Computed values

| Formula | Space group | Case | Theory | Remark | Result | observed |
|---|---|---|---|---|---|---|
| LiPm₂FeO₆ | R3̄ | - | r²SCAN+U shifted to the HSE06 gap | 4f levels left out | theoretical absorption onset relative to the band gap 0.17 eV; absorption threshold for vertical transitions at α = 10 μm⁻¹ 3.00 eV; α at 589 nm (direct transitions only) 0.00 per μm; ideal solar cell efficiency η (thickness L = 0.5 μm, direct absorption) 6.7 % | - |
| In₂Ga₂SSe₃ | Pm | freestanding sheet, thickness 1 layer | PBEsol+D3(BJ) | doubtful | mh* (harmonic average over directions) 3.228 m₀ | - |
| InGeAsS | P3m1 | at 300 kelvin | r²SCAN+rVV10 | - | lattice thermal conductivity along the a axis within a single 100 nm grain 11 W/m-K; phonon thermal conductivity in the b direction inside one 100 nm grain 11 W/m-K; κL along c in a single 100 nm grain 1.1 W/m-K | - |
| Na₂Li₄AsSb | Pmm2 | - | PET-MAD-S 1.6 (machine-learned potential) | doubtful | lattice thermal conductivity at room temperature, averaged over x, y and z 1.889 W/m-K; mean κ_lat of the monoisotopic crystal at room temperature 1.899 W/m-K | - |
| Al₃BP₃As | Pmm2 | +1.5% (001) biaxial strain | MACE-MPA-0 (machine-learned potential) | - | energy relative to the unstrained structure 2.980 meV per atom; half-trace of the in-plane stress tensor (compression negative) 1.667 GPa | - |
| B2 YRh | - | - | r²SCAN | - | mean atomic volume 19.9 Å^3/atom | volume = 19.77 Å³/atom (diffraction) |
| Ag₃Al₂GaO₆ | C2/m | - | HSE06 | doubtful: it includes the strain energy of another functional's geometry | enthalpy of mixing ΔH_mix from the R3̄m end members AgAlO₂ and AgGaO₂ 4.398 meV per atom | - |
| Pd₃AuB | Amm2 | - | r²SCAN | - | PDOS(EF) of palladium 4d orbitals per eV per atom of Pd 0.25; PDOS(EF) of gold 5d orbitals per eV per atom of Au 0.12; PDOS(EF) of boron 2p orbitals per eV per atom of B 0.29 | - |
| MgIrO₄ | Pnc2 | - | r²SCAN | - | bandgap calculated with spin–orbit coupling (SOC) 0.00 eV | - |
| V₄Al₅ | I4/mmm | W dopant on a vanadium site, 1 out of 12 | optB86b-vdW | doubtful: it includes the strain energy of another functional's geometry | ΔE_sub 0.45 eV | - |
| orthorhombic MnCoSi | Pnma | - | AM05 | - | electronic DOS in a window of about ±0.4 eV centered on the Fermi energy 0.733 states/eV per atom; spin polarization P close to the Fermi level -21.67 %; highest spin magnetic moment among all atomic sites 2.727 Bohr magnetons | ordered moment = 2.2 μB (for Mn, roughly, in the non-collinear state) |
| LiSr₂LaTe₄ | P2/m | - | r²SCAN+rVV10 | - | magnitude of the La quadrupole coupling constant 25.2 MHz; position of the highest-frequency peak in the lanthanum NQR spectrum 5.38 MHz | - |
| Pm-3m BaMoO3(111) on R-3 In6WO12(0001) | - | - | r²SCAN+rVV10 | this method failed a lab check: work of separation | work of separation 2.98 J/m^2 | - |
| C₁₉H₁₁Cl₂N₃O₂S | P1̄ | - | r²SCAN+rVV10 | - | closest H–N contact distance 1.04 Å; closest C–H contact distance 1.08 Å; closest C–O contact distance 1.21 Å; closest C–N contact distance 1.32 Å; shortest C–C bond length 1.36 Å; closest C–Cl contact distance 1.72 Å | - |
| Ra₂LaBiO₆ | C2/m | - | PET-MAD-S 1.6 (machine-learned potential) | - | min. optical phonon freq. at Γ (imag. as negative) 68.71 1/cm | - |
| PtTi | Pnma | - | EAM (force field) | doubtful: it relaxed to a cell whose proportions differ from the given one's by over 8% | mean atomic volume 16.2 Å^3/atom | PtTi (Pm-3m): volume = 16.26 Å³/atom (diffraction) |
| Mg2HgZnSe4 | I-42m | - | r²SCAN+rVV10 | - | enthalpy of formation -0.98 eV atom⁻¹ | - |
| Bi₂TiO₅ | Cmcm | - | r²SCAN | - | energy above the ground-state hull 114 meV per atom; crystal binding energy relative to isolated atoms 4.90 eV atom⁻¹; calculated density 7.15 g/cm3; formation energy per atom including spin-orbit coupling -1.854 eV atom⁻¹ | - |
| LaAuGa3 | Cmcm | - | r²SCAN | - | imaginary dielectric function ε2 (interband only) at 0.5 eV 46; imaginary dielectric function ε2 (interband only) at 0.75 eV 29; imaginary dielectric function ε2 (interband only) at 1 eV 25; imaginary dielectric function ε2 (interband only) at 1.25 eV 24; imaginary dielectric function ε2 (interband only) at 1.5 eV 24; imaginary dielectric function ε2 (interband only) at 2 eV 23 | - |
| Ca₂Pd₅Sb₂ | P4/mmm | - | r²SCAN | - | electron occupation of the 4d subshell per palladium atom 9.5; centroid of the occupied Pd 4d PDOS (EF = 0) -2.83 eV; electron occupation of the 5s subshell per antimony atom 1.6; centroid of the occupied Sb 5s PDOS (EF = 0) -10.15 eV; electron occupation of the 5p subshell per antimony atom 3.7; centroid of the occupied Sb 5p PDOS (EF = 0) -3.68 eV | - |
| Sr₃Zn₂Bi₄ | C2/m | - | r²SCAN+rVV10 | - | density of states at the Fermi energy 0.17 per eV per atom | - |
| Np(PO₄)F | Pnma | - | r²SCAN+U | - | mean atomic volume 13.7 Å^3/atom | - |
| Fr₄NaHg₃F₁₂ | Im3̄m | - | r²SCAN | - | volume magnetization μ0M 0.030 T; degree of spin polarisation at the Fermi energy -96 % | - |
| CsNaCdTe2 | I-4m2 | - | PBEsol | - | min. optical phonon freq. at Γ (imag. as negative) 45.29 1/cm | - |
| Ti₅Ni₄Ru | P4/mmm | - | r²SCAN | - | density of states at the Fermi energy 1.08 per eV per atom | - |
| a-Al₂O₃ | - | Yb dopant on an Al site, site-averaged, EF at VBM, μ from fcc Yb and fcc Al | r²SCAN | the same calculation in HSE06 failed its lab check; a learned potential made the glass | defect formation energy (q = 0) 0.57 eV; defect formation energy (q = -1) 3.99 eV | - |
| Zr₃S | Cmcm | (0 1 0) surface plane, film thickness 10.0 Å | PBEsol | - | electronic DOS in a window of about ±0.2 eV centered on the Fermi energy 1.100 states/eV per atom | - |
| monoclinic Cu₂GeS₃ | - | - | r²SCAN | - | electron occupation of the 3d subshell per copper atom 9.7; centre of gravity of the occupied Cu 3d states with respect to the top of the valence band -2.20 eV; electron occupation of the 4s subshell per germanium atom 1.3; centre of gravity of the occupied Ge 4s states with respect to the top of the valence band -10.87 eV; electron occupation of the 4p subshell per germanium atom 2.2; electron occupation of the 3p subshell per sulfur atom 4.7 | - |
| BaPb₂(BO₃)₂ | P3̄ | - | r²SCAN+rVV10 | - | theoretical band gap 3.43 eV | - |
| Mo₂ZnC | R3m | - | r²SCAN | - | G-modulus 109 GPa; Young's modulus (Y) 275 GPa; Poisson coefficient 0.27; calculated density 8.54 g/cm3; bulk modulus under hydrostatic loading 194 GPa; universal anisotropy index A^U 0.41 | - |
| Rb₄IBr₃F₄ | Amm2 | - | PBEsol | - | electron effective mass m* 0.96 m₀ | - |
| Rh₃CuZn₄ | I4/mmm | - | r²SCAN | - | bandwidth of hyperbolic dispersion 0.00 eV; mean ε2 over 800–2500 nm (interband only, no Drude term) 27 | - |